Calculated properties

## monoclinic Sr2Pd2Ga [C2/c]
r2SCAN results
energy above the convex hull: 0.0 meV/atom
cohesive energy: 3.64 eV/atom
D(E_F): 0.23 per eV per atom
unenhanced Sommerfeld coefficient γ: 2.65 mJ/(mol K²)
density ρ: 6.34 g/cm^3

## trigonal EuMg2Sb2 [P-3m1]
r2SCAN+rVV10 results
C_V at 50 K: 48.5 J/(mol K)
C_V at 100 K: 86.5 J/(mol K)
C_V at 200 K: 112.0 J/(mol K)
C_V at 298 K: 118.5 J/(mol K)
C_V at 600 K: 123.0 J/(mol K)
C_V at 1000 K: 124.0 J/(mol K)
experiment: heat capacity 118 J/(mol K) (trigonal CaAl2Si2-type, single crystal, 300 K, heat capacity)

## tetragonal MgCo5Ga4 [P4/mmm]
PBEsol+DMFT results
electronic specific heat coefficient C_el/T: 12.43 mJ/(mol K²)

## cubic Ta3Ni [Pm-3n]
PBEsol+DMFT results
electronic specific heat coefficient C_el/T: 8.076 mJ/(mol K²)

## orthorhombic Mg5Ga2As6 [Pbam]
r2SCAN results
energy above the convex hull: 108 meV/atom
cohesive energy: 2.96 eV/atom
D(E_F): 0.018 per eV per atom
unenhanced Sommerfeld coefficient γ: 0.5 mJ/(mol K²)
density ρ: 4.43 g/cm^3

## tetragonal Lu2SbTe [P4/mmm]
PBEsol results
entropy at 298.15 K: 176.84 J/(mol K)

## TiTaNbW [F-43m]
r2SCAN results
energy above the convex hull: 51 meV/atom
cohesive energy: 6.76 eV/atom
D(E_F): 1.10 per eV per atom
unenhanced Sommerfeld coefficient γ: 10.32 mJ/(mol K²)
density ρ: 12.26 g/cm^3
heat of formation with spin-orbit effects included: 0.003 eV/atom

## orthorhombic YNiSn2 [Pnma]
r2SCAN results
energy above the convex hull: 0.0 meV/atom
cohesive energy: 4.42 eV/atom
D(E_F): 0.33 per eV per atom
unenhanced Sommerfeld coefficient γ: 3.12 mJ/(mol K²)
density ρ: 7.39 g/cm^3
heat of formation with spin-orbit effects included: -0.600 eV/atom

## monoclinic Sr2Pd2Zn3 [C2/m]
r2SCAN results
energy above the convex hull: 3 meV/atom
cohesive energy: 2.84 eV/atom
D(E_F): 0.44 per eV per atom
unenhanced Sommerfeld coefficient γ: 7.28 mJ/(mol K²)
density ρ: 6.36 g/cm^3

## orthorhombic ZrPd5Pt6 [Immm]
r2SCAN results
energy above the convex hull: 11 meV/atom
cohesive energy: 5.42 eV/atom
D(E_F): 1.15 per eV per atom
unenhanced Sommerfeld coefficient γ: 32.4 mJ/(mol K²)
density ρ: 16.04 g/cm^3
heat of formation with spin-orbit effects included: -0.383 eV/atom

## tetragonal Zr5RuSb2 [I4/mcm]
r2SCAN results
energy above the convex hull: 74 meV/atom
cohesive energy: 5.64 eV/atom
D(E_F): 0.96 per eV per atom
unenhanced Sommerfeld coefficient γ: 18.00 mJ/(mol K²)
density ρ: 7.66 g/cm^3
heat of formation with spin-orbit effects included: -0.665 eV/atom

## Gd2CuO4 [I4/mmm]
PBEsol+DMFT results
electronic specific heat coefficient C_el/T: 3.465 mJ/(mol K²)

## tetragonal La2Pd4As3P [P-4m2]
r2SCAN results
energy above the convex hull: 14 meV/atom
cohesive energy: 4.65 eV/atom
D(E_F): 0.30 per eV per atom
unenhanced Sommerfeld coefficient γ: 7.0 mJ/(mol K²)
density ρ: 8.25 g/cm^3

## glaucochroite (CaMnSiO4)
r2SCAN+U results
vibrational contribution to the entropy at 50 K: 5.6 J/(mol K)
vibrational contribution to the entropy at 100 K: 28.0 J/(mol K)
vibrational contribution to the entropy at 200 K: 79.8 J/(mol K)
vibrational contribution to the entropy at 298 K: 125.3 J/(mol K)
vibrational contribution to the entropy at 600 K: 225.4 J/(mol K)
vibrational contribution to the entropy at 1000 K: 309.4 J/(mol K)

## orthorhombic HfTiN2 [Pmmn]
PBEsol+DMFT results
electronic specific heat coefficient C_el/T: 3.852 mJ/(mol K²)

## monoclinic Ba5Sr5In2 [C2/m]
r2SCAN results
energy above the convex hull: 72 meV/atom
cohesive energy: 2.16 eV/atom
D(E_F): 0.90 per eV per atom
unenhanced Sommerfeld coefficient γ: 25.4 mJ/(mol K²)
density ρ: 3.67 g/cm^3